Laboratory data

When C2H5O2N (P31, Z = 3, 100 K, diffraction) is measured, the unit cell volume is 231.2 Å³.